DFT results

According to PBEsol, cubic SrCuH3 (Pm-3m, cubic) has a lowest zone-centre optic mode frequency (negative when imaginary) of 119.7 cm^-1. At the PET-OMAD-S (machine-learned potential) level, rhombohedral Zn5S4Se (R3m, rhombohedral) shows an average volume per atom of 19.8 Å³ per atom. At the HSE03 level, monoclinic Ge6SSe3Te2 (Cm, monoclinic) shows a theoretical Eg^dir of 0.455 eV. Measurements on HgSe (F-43m) find a Poisson's ratio of 0.361 (isotropic average of measured elastic constants) and a Debye temperature of 151 K. At the PET-OMAD-S (machine-learned potential) level, wurtzite HgSe shows an elastic stiffness constant C44 of 11.05 GPa, a polycrystalline Poisson's ratio ν (Hill average) of 0.382, a polycrystalline longitudinal sound velocity of 2.869 km/s, a shear sound speed (polycrystalline) of 1.252 km/s and a Debye temperature ΘD from the average sound velocity of 137.3 K. At the r2SCAN level, hexagonal Sn3V10Si3 (P-62m, hexagonal) ((10-10) biaxial strain, ε = -3.6%) shows a cell parameter along the c axis of 4.845 angstrom, a theoretical density of 6.830 g/cc, a mean nearest-neighbour (NN) spacing of 2.449 angstrom, a distance from tin to the closest atom in its first coordination shell of 2.567 angstrom, a longest Sn–neighbour distance in the first coordination sphere of 2.990 angstrom and a strain component in the direction normal to (10-10) of 3.862 %. According to time-dependent r2SCAN, Ba3Al4Si (P63mc) has a main peak position of the TDDFT energy-loss function of 11.5 eV. According to HSE06, trigonal HgSrSbH (P3m1, trigonal) has a theoretical direct gap Eg^dir of 0.79 eV. At the r2SCAN level, orthorhombic BeNbB (Pmma, orthorhombic) shows a ΔHf of -0.62 eV/atom. At the HSE06 level, monoclinic BaN3Cl (P2_1/m, monoclinic) shows a net magnetization of 0.00 μB/atom. According to HSE06, monoclinic AlICl2 (C2/m, monoclinic) has a theoretical direct gap Eg^dir of 5.00 eV. At the r2SCAN level, monoclinic IrGe3P3 (Cm, monoclinic) shows a theoretical density of 6.67 g/cc, a signed distance to the hull of all other phases (positive above) of 70 meV atom⁻¹ and a cohesive energy of 4.49 eV/atom. According to LDA, rhombohedral Al2NP (R3m, rhombohedral) (remark: without LO-TO splitting) has a highest optical phonon frequency at Γ of 654 cm^-1. According to PBEsol, famatinite-type Ga3InP4 (lattice fixed to that of InAl3P4) has a mean nearest-neighbour (NN) spacing of 2.386 angstrom and a mean distance d_avg of the 4 nearest atoms from the Ga site of 2.373 angstrom. According to r2SCAN, hexagonal TiNp2 (P6/mmm, hexagonal) has a net magnetization of 0.00 μB/atom. According to r2SCAN, Sc2Ta6Be2C9 (R-3m) has an average volume per atom of 10.7 Å³ per atom. At the AM05 level, rock-salt TiC shows an electronic density of states near the Fermi level (within about 0.2 eV) of 0.150 states/eV per atom and a Fermi-surface average of vF of 5.653 10⁵ m/s. At the r2SCAN+D4 level, tetragonal SbBr2 (P4/nbm, tetragonal) shows an average volume per atom of 32.2 Å³ per atom. According to EAM (force field), hexagonal Co6TaTi (P-6m2, hexagonal) has an average volume per atom of 12.4 Å³ per atom. According to r2SCAN, triclinic Sr8O18 (P-1, triclinic) has a theoretical density of 4.37 g/cc and a cohesive energy of 4.41 eV/atom. At the r2SCAN+rVV10 level, orthorhombic MgCsPo3 (Cmcm, orthorhombic) shows a net magnetization of 0.00 μB/atom. According to HSE06@PBE, cubic AgRb3Br4 (Pm-3m, cubic) has a theoretical electronic band gap of 2.76 eV. At the LDA level, Tl4BiO2F3 (P4/nmm) shows a net magnetization of 0.00 μB/atom. At the r2SCAN level, orthorhombic EuLiAs (Pnma, orthorhombic) shows a theoretical density of 5.91 g/cc, a cohesive energy of 3.42 eV/atom and a total density of states (TDOS) at EF of 0.13 per eV per atom. At the r2SCAN level, trigonal Rh3SrO6 (P-31m, trigonal) shows a theoretical density of 5.80 g/cc, a cohesive energy of 4.90 eV/atom and a total density of states (TDOS) at EF of 0.21 per eV per atom.